First-principles data

When Ca3ZnP in Pnma is calculated with r²SCAN+rVV10, the mean Bader charge (Ca) is 1.34 e, the mean Bader charge (Zn) is -1.85 e and the mean Bader charge (P) is -2.16 e.
We ran MS-PBEl on Cu3Pt in Pmm2 and found that its formation energy is -0.10 eV/atom. In the lab, Cu3Pt (Pm-3m) shows a formation enthalpy of -43.2 kJ/mol.
We ran DFT-LDA on the (100) surface of KGeNO in Pca21 (14.4 Å film) and found that its surface ionization energy is 4.87 eV.
We ran r2SCAN meta-GGA on Sc4RuAl3 in P4/mmm and found that its percent change of axes for 1 percent of volume (a) is 0.21 and its percent change of axes for 1 percent of volume (c) is 0.57.
We ran r2SCAN meta-GGA on ordered Mg0.75Hg0.25S in Pmn21 (evaluated at temperature T = 300 K) and found that its lattice thermal conductivity within one 100 nm grain (a) is 2.6 W/(m K), its lattice thermal conductivity within one 100 nm grain (b) is 1.8 W/(m K) and its lattice thermal conductivity within one 100 nm grain (c) is 2.8 W/(m K).
When CdPbSSe in R3m is calculated with DFT (PBEsol), the electron effective mass is 0.60 m_e.
We ran r²SCAN+rVV10 with HSE06 band edges on I4mm BaSrTi2O6(100) [perovskite (110)] on F-43m TiCoSb(110) and found that its valence offset (film less substrate) is -3.09 eV and its conduction offset (film less substrate) is -1.18 eV.
When La2Pd4GaSi3 in P-4m2 is calculated with r2SCAN meta-GGA, the reflectance (450 nm) is 43 %, the reflectance (550 nm) is 49 %, the reflectance (633 nm) is 56 % and the reflectance (650 nm) is 56 %.
We ran r2SCAN meta-GGA on Sm5Ru19P12 in P-62m and found that its formation energy is -0.93 eV/atom.
When Ba3Au3In8 in Immm is calculated with r2SCAN meta-GGA, the nearest neighbours (Au–In) is 2.78 Å, the nearest neighbours (Ba–Au) is 3.35 Å and the nearest neighbours (Ba–In) is 3.60 Å.
We ran r2SCAN meta-GGA on BiRuO4 in Pc and found that its elastic constant (C44) is 108 GPa, its elastic constant (C55) is 48.7 GPa, its elastic constant (C66) is 28.8 GPa, its elastic constant (C15) is 24.3 GPa, its elastic constant (C25) is -14.9 GPa and its elastic constant (C35) is 25.3 GPa.
When an oxygen-on-selenium substitution in PtSnSe in Pca21 (defect formation energy minimized over growth conditions) is calculated with r²SCAN with HSE06 band edges, the formation energy with Fermi level at valence band top (charge 0) is 2.03 eV.